Computed values

C₈H₁₂N₄ (P-1) was studied in rVV10, where its volume equals 9.2 Å³/atom. In experiments on C8H12N4 (P-1), the volume is 9.86 Å³/atom (183 K, diffraction).

Ca₂H₂BrI (P4mm) was studied in r2SCAN meta-GGA, where its volume equals 22.3 Å³/atom.

Within r2SCAN meta-GGA, VMnFe₁₄ (Cmmm) is found to have a volume of 11.9 Å³/atom.

La₂HfScGa₄ (P4/mmm) was studied in PET-OMAD-S (machine-learned potential), where its volume equals 21.3 Å³/atom.